Computed values

With r²SCAN+U, we obtain for Li3Fe2O5 (P-1) a ρ of 4.01 g/cm³.

With DFT (LDA), we obtain for Ga<sub>2</sub>NbS<sub>2</sub> (R3m) a ρ of 5.35 g/cm³ and a Fermi-level density of states of 0.32 per eV per atom.

Calculations on ErSI (R-3m) with r²SCAN+rVV10 yield a ρ of 5.96 g/cm³ and an E<sub>compound</sub> − E<sub>competing</sub> phases of 28 meV per atom. In the lab, ErSI (hexagonal) shows a density of 5.39 g/cm³ (X-ray density).

With DFT-PBEsol, we obtain for rock-salt TaC an average volume per atom of 11.0 A^3/atom. In experiments on TaC (Fm-3m), the volume is 11.04 Å³/atom (diffraction).

With DFT-PBEsol, we obtain for h-TiAl<sub>2</sub> (remark: without LO-TO splitting) a maximum zone-center phonon frequency (no LO-TO splitting) of 358 1/cm.

Calculations on CsCl-type CoGa (at the lattice parameters of CoAl) with LAK yield a magnetization M of 0.25 μB/atom.

With DFT-PBEsol, we obtain for WMo (P2<sub>1</sub>/m) an electronic DOS in a window of about ±0.2 eV centered on the Fermi energy of 0.516 states/eV per atom, a mean magnitude of the group velocity on the Fermi surface of 7.398 10⁵ m/s and a ħω_p (directional average) of 8.096 eV.

Calculations on LuOI (Cmcm) with DFT-r2SCAN yield an ε<sub>∞</sub> of 3.70.